Compound; Symmetry; System; Method; Remark; Result; experimental value
B5Na3O10Sr; P-1, #2; -; r2SCAN+rVV10; -; formation energy -2.6 eV per atom; -
ordered LiGe0.5Si0.5; P4/mmm, #123; -; PBE; -; "density 3.20 g/cm³; energy above competing phases 55 meV/atom; cohesive energy 3.08 eV/atom; states at Fermi level 0.28 per eV per atom"; -
Li3Mg; Fm-3m, #225; -; MACE-MPA-0 (machine-learned potential); -; "shear modulus (Hill average) 11.81 GPa; Young's modulus (Hill average) 29.84 GPa; elastic constant C11 27.80 GPa; elastic constant C12 17.69 GPa; elastic constant C44 20.58 GPa; Poisson's ratio (Hill average) 0.264"; -
MoTc3Al2B4; Amm2; -; HSE06; -; formation energy -0.6 eV per atom; -
ScCu2Si2; I4/mmm; -; phonons alone in PBEsol, at 300 K; -; mean free path of electrons at 300 K 19.4 nm; -
beryllium-doped GaP containing 35 mol% GaAs, with a dopant concentration of 10^18.95 cm⁻³, grown at 1000 °C and anion share 0.45; -; -; HSE (33% exact exchange) defect energies in mass action; -; "log10 of the holes per cm³ 18.95; log10 of the compensating charge per cm³ 15.27; supersaturation -0.398 eV"; -
V2O5 (divanadium pentoxide); C2/m, #12; -; r2SCAN+rVV10; -; volume 12 Å³ per atom; V2O5 (Pmmn): volume 12.65 Å³/atom (diffraction)
ordered CdSe0.25Te0.75; P3m1, #156; +2% isotropic strain within the (0001) plane; PW91; -; hole mass (harmonic mean over directions) 0.145 m_e; -
ScPdSn; P-62c; -; PBE; -; "density 7.56 g/cm³; energy above competing phases -62 meV/atom; cohesive energy 4.51 eV/atom; states at Fermi level 0.36 per eV per atom"; -
GeInTe3; R-3, #148; -; r2SCAN+rVV10; -; "theoretical excess of a free layer's least direct gap over its band gap 0.00 eV; depth of a free layer's highest filled level below the vacuum's 5.54 eV; step in the vacuum level across a free layer 0.00 eV; theoretical excess of a free layer's band gap over the crystal's 0.44 eV; net moment of a free layer 0 μB per nm²"; -
MoOCl4; I4; -; r2SCAN+D4; -; net magnetic moment 0.0 μB per atom; -
AgAl; I41/amd, #141; -; r2SCAN; -; "resistivity times mean free path, ρλ (in the basal plane) 8.272 10⁻¹⁶ Ω m²; resistivity times mean free path, ρλ (along c) 9.504 10⁻¹⁶ Ω m²"; -
B3 aluminium arsenide; -; +4.5% uniaxial deformation along [001], cell otherwise fixed; GFN1-xTB (tight binding); -; lowest optical phonon at the zone centre (negative if imaginary) 309.0 cm⁻¹; -
N2NaV; P4/nmm, #129; -; r2SCAN; -; "density 3.35 g/cm³; energy above competing phases -53 meV/atom; cohesive energy 4.74 eV/atom"; -
PdP2 (palladium diphosphide); C2/c, #15; -; HSE06; -; theoretical least direct gap 0.77 eV; -
K3NbSe4; R3c, #161; -; r2SCAN; -; theoretical band gap 2.0 eV; -
CuPt-ordered InP0.5As0.5; -; (11-20) surface plane, 8.4 Å thick layer; HSE06; -; theoretical smallest direct gap 1.725 eV; -
KNa2S; P-3m1; -; r2SCAN; -; volume 33 Å³ per atom; -
PdZr2; I4/mcm, #140; -; PBEsol; -; "density 8.19 g/cm³; states at Fermi level 1.17 per eV per atom"; PdZr2 (amorphous): density 7.84 g/cm³ (melt-spun metallic glass, nominal composition)
Ni2Sn2Tb; P21/m, #11; -; a learned potential, quasi-harmonic to first order, on a structure that the potential relaxed and DFT didn't; -; "mean linear thermal expansion at 300 K by a learned potential 11.1 10⁻⁶/K; mean linear thermal expansion from 300 to 1000 K by a learned potential 11.5 10⁻⁶/K; mean Grüneisen parameter at 300 K by a learned potential 1.72; thermal pressure coefficient at 300 K by a learned potential 3.59 MPa/K"; -
LiS2Sb; P21/m, #11; -; r2SCAN+rVV10; -; formation energy -0.8 eV per atom; -
Mo3N4Nb; P-6m2, #187; -; r2SCAN; -; formation energy -0.7 eV per atom; -
RbRu2O5F; I-4m2; -; r2SCAN; -; "density 4.91 g/cm³; energy above competing phases -14 meV/atom; cohesive energy 4.62 eV/atom"; -
BrISiY2; P3m1, #156; -; r2SCAN+rVV10; -; net magnetic moment 0.0 μB per atom; -
K2InSb2; Pnma; temperature: 300, carriers: electrons, doping: 19; AMSET in r2SCAN; -; "mobility of electrons at 300 K by AMSET 10 cm²/(V s); Seebeck coefficient with 10¹⁹ electrons per cm³ at 300 K by AMSET -363 μV/K"; -
MoSe2: monolayer MoSe2 with 3 H added and 2 Se removed, structure 7c6d55; -; -; PBEsol; -; energy from the start -2.83 eV; -
SrAl2S4 (strontium thioaluminate); Cccm, #66; -; an estimate of Ce³⁺'s light (PBEsol ΔSCF and a learned potential's force constants); -; "estimated Stokes shift of Ce³⁺ 0.17 eV; estimated width of each of Ce³⁺'s two emission bands at 300 K 161 meV"; -
HfLu2O6Sr; R3, #146; -; G0W0 from r2SCAN (with r2SCAN's spin-orbit coupling added); -; theoretical least direct gap by G0W0 with spin-orbit coupling 6.55 eV; -
Au2LuSn; Fm-3m, #225; -; r2SCAN; -; "density 13.81 g/cm³; energy above competing phases 78 meV/atom; cohesive energy 4.24 eV/atom; states at Fermi level 0.30 per eV per atom"; -
CeNb2O6; Cmmm, #65; -; r2SCAN+U; -; formation energy -3.3 eV per atom; -
TiNiGe2; Pmn21; -; PBE; doubtful: it includes the strain energy of another functional's geometry; formation energy -0.3 eV per atom; -
AsHMgO4; P21/c, #14; -; r2SCAN+D3; -; "density 4.69 g/cm³; energy above competing phases 80 meV/atom"; -